Calculated properties

compound; symmetry; case; theory; result; experiment
CuAs2O6; No. 12; at a temperature of 600 K; r2SCAN; "lattice thermal conductivity 7.1 W/(m K); isotopically pure lattice thermal conductivity 7.1 W/(m K); lattice thermal conductivity in 100 nm grains 5.6 W/(m K); lattice thermal diffusivity 1.9 mm²/s; isochoric heat capacity 3.75 MJ/(m³ K); heat capacity weighted anharmonic linewidth percent of frequency 2.6"; -
Mg5RhCu4; No. 123; -; r2SCAN; "interband ε2 (0.5 eV) 122; interband ε2 (0.75 eV) 52; interband ε2 (1 eV) 35; interband ε2 (1.25 eV) 24; interband ε2 (1.5 eV) 19; interband ε2 (2 eV) 13"; -
FrAgGeO3; No. 12; -; r2SCAN; formation energy -1.38 eV per atom; -
Ti4Mn3Fe; No. 229; (211) facet; r2SCAN; surface energy 2.08 J/m²; -
TlAg6Cu6Al11S24; C2; -; r2SCANh; "calculated band gap with spin-orbit coupling 1.67 eV; density 3.98 g/cm³; energy above competing phases 40 meV/atom"; -
La8Ir5Pd; No. 82; (110) facet, terminated by Ir over La; r2SCAN; work function 2.78 eV; -
KSn2Cl5; No. 140; (001) facet, terminated by half a plane of K over 2 Cl; r2SCAN+rVV10; outer atoms move out from slab middle (K) -0.41 Å; -
IrBO3; No. 167; (10-14) facet; r2SCAN; surface energy 1.58 J/m²; -
Cu3Tl2SeS; No. 160; -; r2SCAN; "density of states within about 0.2 eV of the Fermi level 0.241 states/eV per atom; shear modulus (Hill average) 15.89 GPa; Young's modulus (Hill average) 40.93 GPa; elastic constant C11 52.91 GPa; elastic constant C12 24.63 GPa; elastic constant C13 20.66 GPa"; -
CaTi2WO8; No. 12; (100) facet, 10.5 Å thick film; PBEsol; surface energy 0.55 J/m²; -
NbVNi14; No. 123; -; r2SCAN + SOC; "orbital moments (spins along c, Nb) -0.003 μB; orbital moments (spins along c, V) -0.009 μB"; -
Sc4C2TeSe; No. 187; -; r2SCAN; volume 17.3 Å³ per atom; -
ErV2Ga4; No. 139; -; MACE-MPA-0 (machine-learned potential); volume 16.1 Å³ per atom; volume = 16.22 Å³/atom (diffraction)
In2Ga2BAs5; Cm; +2% uniaxial strain along [100], other dimensions held; PBEsol; "energy relative to the unstrained cell 3.664 meV/atom; uniaxial stress, positive in tension 2.606 GPa"; -
MoRh; No. 123; -; r2SCAN; "field gradient Vzz (Mo) 1.22 ×10²¹ V/m²; field gradient's asymmetry (Mo) 0.00; quadrupole coupling size (Mo) 0.649 MHz; highest NQR line (Mo) 0.195 MHz; field gradient Vzz (Rh) 0.57 ×10²¹ V/m²; field gradient's asymmetry (Rh) 0.00"; -
Ba5SrAg4; C2/m; -; r2SCAN; volume 39.5 Å³ per atom; -